With DFT (r2SCAN), we obtain for YAcS2 (R-3m, No. 166) a volume of 24.6 Å³/atom.
Calculations on Pb2PoSe (Fd-3m, No. 227) with r2SCAN+rVV10 yield a volume of 32.4 Å³/atom.
Calculations on L12 CrCo3 with DFT-PBE yield a volume of 10.9 Å³/atom.
Calculations on θ-CuAl2 with DFT-PBE yield a volume of 14.9 Å³/atom. Experimentally, it has a volume of 14.96 Å³/atom (diffraction).
With DFT-PBEsol, we obtain for TaWN (P3m1, No. 156) a volume of 12.6 Å³/atom.
Calculations on NaAlS2 (I-42d, No. 122) with hybrid DFT (HSE06) yield a volume of 22.8 Å³/atom.
With EAM (force field), we obtain for CuAl3 (Cmmm) a volume of 15.5 Å³/atom.
With r2SCAN+U, we obtain for Sr2FeWO6 (P1, No. 1) a volume of 12.7 Å³/atom. In the lab, Sr2FeWO6 (P21/c) shows a volume of 12.57 Å³/atom (diffraction).